Computed values

At the r²SCAN+U+rVV10 level, Mn2PdO6 [C2/m] shows a mean field temperature of 112 K, a magnon bandwidth of 28 meV and a fastest magnon speed of 2.7 km/s.
According to r²SCAN+U, Co2O6PaRb2 [Cm, #8] has a mean field temperature of 52 K and a Curie Weiss temperature of -98 K.
At the r²SCAN level, Ni7Pd2Y3 [R-3m, #166] shows a mean field temperature of 96 K, a Curie Weiss temperature of 94 K and a magnon bandwidth of 362 meV.
At the r²SCAN level, AcCuO3Rb [C2/m, #12] shows a mean field temperature of 433 K, a Curie Weiss temperature of -324 K, a magnon bandwidth of 455 meV and a fastest magnon speed of 280 km/s.
According to r²SCAN, CaFe2AsP [I4mm] has a mean field temperature of 523 K, a Curie Weiss temperature of -1120 K, a magnon bandwidth of 415 meV, a fastest magnon speed of 110 km/s and a slowest magnon speed of 52 km/s.
According to r²SCAN, Sc4Sn [Imma, #74] has a mean field temperature of 696 K and a magnon bandwidth of 940 meV.
At the r²SCAN level, Cl6IrMn [C2, #5] shows a mean field temperature of 128 K, a Curie Weiss temperature of 128 K and a magnon bandwidth of 24 meV.
According to r²SCAN, TlSr2FeO5 [Cmc21] has a mean field temperature of 507 K, a Curie Weiss temperature of -510 K, a magnon bandwidth of 56 meV and a fastest magnon speed of 29 km/s.
At the r²SCAN level, K3FeSe3 [P21/c] shows a mean field temperature of 619 K, a Curie Weiss temperature of -657 K and a magnon bandwidth of 28 meV.
According to r²SCAN, GeMgV [P4/nmm, #129] (remark: The state that began with all its spins parallel has lost its moments, and lies 51 meV per spin above this order in r2SCAN, which is far less than parallel spins do in the model. So its spins don't follow the model, and none of these values can be relied on) has a mean field temperature of 325 K, a Curie Weiss temperature of -610 K, a magnon bandwidth of 331 meV, a fastest magnon speed of 130 km/s and a slowest magnon speed of 67 km/s.
At the r²SCAN level, HgMnS2 [R-3m] shows a mean field temperature of 227 K, a Curie Weiss temperature of 158 K and a magnon bandwidth of 68 meV.
According to r²SCAN, Co3Cu4O12Y [Im-3, #204] has a mean field temperature of 673 K.
According to r²SCAN+U, BaCoO8Te2 [C2/m, #12] has a mean field temperature of 12 K and a Curie Weiss temperature of -11 K.
At the r²SCAN+U level, yavapaiite-type BaMoO8P2 shows a mean field temperature of 26 K, a Curie Weiss temperature of -28 K, a magnon bandwidth of 6.9 meV and a fastest magnon speed of 5.4 km/s. As measured, it has a Curie-Weiss temperature of -111 K (give or take 11, from the magnetic susceptibility, on a polycrystal).
At the r²SCAN level, MgNiFe4O8 [R3m] shows a mean field temperature of 727 K, a Curie Weiss temperature of -689 K and a magnon bandwidth of 157 meV.
According to r²SCAN+U, Cs2Mn(SO4)F3 [P21/c] has a mean field temperature of 18 K, a Curie Weiss temperature of -18 K, a magnon bandwidth of 2.3 meV and a fastest magnon speed of 1.3 km/s.
At the r²SCAN level, Sc3CuIn2 [P4/mmm] shows a mean field temperature of 284 K and a magnon bandwidth of 694 meV.
At the r²SCAN level, NbV2As3 [Pmc21] shows a mean field temperature of 819 K, a Curie Weiss temperature of -826 K, a magnon bandwidth of 291 meV and a fastest magnon speed of 100 km/s.
At the r²SCAN+U level, CoLa2O6Sn [C2/m, #12] shows a mean field temperature of 19 K and a Curie Weiss temperature of -30 K.
According to r²SCAN, Sc4TiZn5 [P4/mmm, #123] has a mean field temperature of 128 K, a magnon bandwidth of 116 meV and a fastest magnon speed of 39 km/s.
According to r²SCAN, YRuF6 [R-3] has a mean field temperature of 0.52 K, a Curie Weiss temperature of 0.52 K and a magnon bandwidth of 0.51 meV.
At the r²SCAN level, Ca2O8Ta2V [C2/c, #15] shows a mean field temperature of 263 K, a Curie Weiss temperature of -259 K, a magnon bandwidth of 47 meV, a fastest magnon speed of 19 km/s and a slowest magnon speed of 0.63 km/s.
According to r²SCAN+U, Ga2MnO8W [Cmmm, #65] has a mean field temperature of 17 K and a Curie Weiss temperature of -18 K.